At the r²SCAN shifted to the HSE06 gap level, MnO8RbSe2 (P-1) shows a refractive index at 589 nm (at 23° from c) of 1.74, a refractive index at 589 nm (at 33° from a) of 1.78 and a refractive index at 589 nm (at 59° from b) of 1.85.
According to CAM-B3LYP, orthorhombic perovskite strontium metaplumbate (on the r2SCAN structure) has a theoretical band gap of 3.8 eV. In the lab, SrPbO3 (Pnma) shows a band gap of 1.76 eV (optical).
At the MACE-MPA-0 (machine-learned potential) level, Ba2CuPd (Amm2) shows a volume of 33 Å³ per atom.
According to DFT (PBEsol), BaO3PtSr (C2/m) (remark: doubtful) has a static permittivity of 16.
At the DFT (r2SCAN) level, InLa2Pt2 (Cmmm) shows an interband ε2 (3 eV) of 14 and an interband ε2 (5 eV) of 7.4.
At the r²SCAN+rVV10 level, La7GeBi2N2 (I4/mmm) shows a bulk modulus of 65 GPa.
According to DFT (r2SCAN), Au3Ca3In (001) (Cmcm) has a work function of 3.6 eV.
At the DFT (r2SCAN) level, InLa2Ni2Pd5 (P4/mbm) shows a width of hyperbolic range of 0.00 eV and a mean interband ε2 from 800 to 2500 nm of 39.
At the DFT (r2SCAN) level, CFeLa (C2/m) shows a net moment of 0.0 μB per atom.
According to r²SCAN+rVV10, PuRb2Se4Sn (P2/m) has an electrons per atom (filled shells, Rb 4p) of 6.0, a band centre from the valence band top (filled shells, Rb 4p) of -11.29 eV, an electrons per atom (filled shells, Pu 6d) of 2.2, an electrons per atom (filled shells, Pu 5f) of 5.1, a band centre from the valence band top (filled shells, Pu 5f) of -1.44 eV and an electrons per atom (filled shells, Sn 5s) of 1.8.
At the r²SCAN+rVV10 level, Pm-3m SmRh(110) on Pm-3m Ca3BiN(110) (remark: this method failed a lab check: work of separation) shows a work of separation of 1.07 J/m².
According to r²SCAN+U, Fe3Sb(PO4)4 (Pm) has a volume of 12 Å³ per atom.
At the DFT (r2SCAN) level, FeZn3 (P63/mmc) shows an electrons per atom (filled shells, Fe 3d) of 7.0, a band centre from the Fermi level (filled shells, Fe 3d) of -2.41 eV, an electrons per atom (filled shells, Zn 3d) of 10 and a band centre from the Fermi level (filled shells, Zn 3d) of -7.67 eV.
According to DFT (r2SCAN), P on Al's site in amorphous Zr2Al2O7 (mean over sites, Fermi level at the valence band's top, against black P and fcc Al) (remark: the same calculation in HSE06 failed its lab check; a learned potential made the glass) has a formation energy (charge +2) of -0.75 eV, a formation energy (charge +1) of 2.62 eV, a formation energy (charge 0) of 4.78 eV and a formation energy (charge -1) of 8.39 eV.
At the r²SCAN+U+rVV10 level, Cr2F12Mg (P-1) shows a net moment of 0.1 μB per atom.
According to DD-RSH-CAM, chlorine on the selenium site in BRbSe3 (P2_1/c) (site 4e at 0.04 0.69 0.86) (remark: further charges may be stable) has a transition level above valence band (+1/-1) of 1.71 eV and a transition level below conduction band (+1/-1) of 1.57 eV.